Simulation summary

[r2SCAN with HSE06 band edges] Ge2 Mg1 O5 (P-1), Ge vacancy, site 2i at 0.31 0.68 0.76 (remark: further charges may be stable): (3-/4-) level relative to the valence band maximum = 2.82 eV, (3-/4-) level's depth below the conduction band minimum = 1.84 eV
[r2SCAN] Os1 Si3 Th1 (I4mm): optical absorption per unit volume of a small spherical particle in water between 400 and 700 nm = 10 μm²/μm³, optical absorption per unit volume of a small spherical particle in water between 700 and 1350 nm = 4.0 μm²/μm³
[r2SCAN+rVV10] Pr1 S6 Tb1 Yb2 (P21/m): formation enthalpy = -2.26 eV/atom
[r2SCAN] Ga3 Pd4 Sr2 Y1 (P-4m2): zz component of the Sr electric-field-gradient tensor in its principal axis system = 1.81 ×10²¹ V/m², EFG asymmetry parameter η at the Sr site = 0.01, magnitude of C_Q(Sr) = 13.4 MHz, highest Sr NQR frequency = 2.23 MHz, zz component of the Y electric-field-gradient tensor in its principal axis system = 8.43 ×10²¹ V/m², EFG asymmetry parameter η at the Y site = 0.00
[r2SCAN] Ca4 Ga1 Rh1 (C2/c): bare conduction-electron plasma energy E_p = 2.15 eV, lowest of the three principal unscreened plasma energies = 1.88 eV, energy of the lowest-lying plasmon = 10.08 eV, Q_LSP (−ε′/ε″) at 633 nm = 0.55, fraction of incident sunlight absorbed by an opaque specimen = 40 %, daylight transmission at 10 nm thickness = 39 %
[r2SCAN] Ca2 P7 Ru12 (P-6): optical absorption per unit volume of a small spherical particle in water between 400 and 700 nm = 13 μm²/μm³, optical absorption per unit volume of a small spherical particle in water between 700 and 1350 nm = 4.2 μm²/μm³
[r2SCAN] copper monochloride (Fm-3m): formation enthalpy = -0.41 eV/atom [experiment: CuCl (F-43m): formation enthalpy -137.2 kJ/mol, or -0.711 eV/atom]
[PBEsol] Cr1 Ga1 Mn2 (Fm-3m), neutral Mn vacancy, 32-atom cell, from the pure elements (remark: doubtful): E_form = 0.96 eV
[r2SCAN] Cr5 K1 S8 (C2/m), at 600 K: frequency below which phonons contribute 50% of κ_L = 109 cm-1, frequency below which phonons contribute 90% of κ_L = 214 cm-1
[HSE06 + SOC] WMoSe3S (P-6m2): σ/τ (undoped, 600 K) = 0.0019 ×10¹⁸ per Ω m s, σ/τ (undoped, 900 K) = 0.040 ×10¹⁸ per Ω m s
[r2SCAN] Pd4 Sr3 Zn4 (I-43m): magnitude of C_Q(Pd) = 100 MHz, highest Pd NQR frequency = 30.1 MHz, zz component of the Zn electric-field-gradient tensor in its principal axis system = -7.78 ×10²¹ V/m², EFG asymmetry parameter η at the Zn site = 0.00, magnitude of C_Q(Zn) = 23.0 MHz, highest Zn NQR frequency = 6.89 MHz
[r2SCAN] ordered In0.6Ga0.4 (C2/c): calculated bandgap energy = 0.00 eV
[HISS] Hg1 Ni1 (Pm-3m), -1.5% biaxial strain in the (001) plane: lowest ω_opt(Γ) (< 0 if imaginary) = 181.4 cm-1
[PBEsol] Co1 Cr1 Fe1 Ge1 (F-43m) (remark: doubtful): lowest ω_opt(Γ) (< 0 if imaginary) = 199.8 cm-1
[r2SCAN] copper(II) orthophosphate (P-3m1): magnetization M = 0.23 μ_B/atom
[a hybrid's calculation of manganese's light (HSE06 ΔSCF on r2SCAN+U's structure, scaled to measurement)] Cd1 O5 Sr4 (R-3m): Mn²⁺ emission energy = 1.899 eV
[r2SCAN+D4] CdC4N2H4Cl2 (C2/m), Br substituting for Cl, 1 in 4 (remark: doubtful: it includes the strain energy of another functional's geometry): substitutional energy = 0.29 eV
[r2SCAN] SrLa3Zn4 (P4/mmm): ε_1 at 633 nm = -4.8, imaginary part of the dielectric function at 633 nm = 19
[r2SCAN+rVV10] Ca2 Co1 Si1 (Fmm2): Ca 3d partial density of states at the Fermi level per eV per Ca atom = 0.37, Co 3d partial density of states at the Fermi level per eV per Co atom = 1.08, Si 3p partial density of states at the Fermi level per eV per Si atom = 0.57
[r2SCAN, for the best-conducting or the mean polarisation] C6 Li1 (P6/mmm), wavelength: 633, thickness: 10: lowest plasmon energy (best-conducting or mean polarization) = 2.82 eV
[r2SCAN] C1 Hf4 N3 (R-3m): formation enthalpy = -1.72 eV/atom
[HSE06] ordered Cs0.5Rb0.5Te (Pmc21), -2% biaxial strain in the (001) plane: calculated bandgap energy = 1.66 eV
[r2SCAN] Cl1 H3 Li4 O3 (P21/m) (remark: without LO-TO splitting): highest Γ-point phonon frequency = 3794 cm-1
[GAM] Cd1 Cs1 P1 (P63/mmc) (remark: without LO-TO splitting): highest Γ-point phonon frequency = 221 cm-1
[HSE06] Cd2 Hg1 Mg3 Te6 (Cm): formation enthalpy = -0.75 eV/atom
[r2SCAN+rVV10] Ba4SnTeBr2 (P2/m): CIELAB lightness L* = 53, CIELAB a* = 1, b* (CIELAB color) = 4, CIELAB chroma = 4
[sX-LDA] B1 Ba1 F5(100) surface (Pmn21), 12.4 Å film (remark: doubtful: the run may have ended in a false, metastable or unconverged electronic or spin state): calculated minimum vertical band gap = 9.211 eV
[r2SCAN] Cu1 Ge2 La2 Pd1 (P-6m2), at 3 GPa: lowest ω_opt(Γ) (< 0 if imaginary) = 32.94 cm-1
[r2SCAN] Ag4 In3 (I4/mmm): mean Bader charge on silver atoms = -0.19 e, mean Bader charge on indium atoms = 0.26 e
[HSE06] zinc blende magnesium telluride(210) surface, terminated by half a plane of Te over Mg, from the bulk band edges: surface ionisation energy = 6.97 eV
[r2SCAN+rVV10 with HSE06 band edges] C3H4BN2Cl3 (P-1), H vacancy, site 2i at 0.45 0.73 0.86 (remark: further charges may be stable): (+/0) level relative to the valence band maximum = 2.04 eV, (+/0) level's depth below the conduction band minimum = 3.65 eV, (0/-) level relative to the valence band maximum = 2.69 eV, (0/-) level's depth below the conduction band minimum = 3.00 eV
[r2SCAN] Ca1 Cu1 Si1 Y1 (F-43m): lowest ω_opt(Γ) (< 0 if imaginary) = 89.06 cm-1, electron-phonon interaction constant lambda = 0.384, electron mean free path at 300 K = 7.529 nm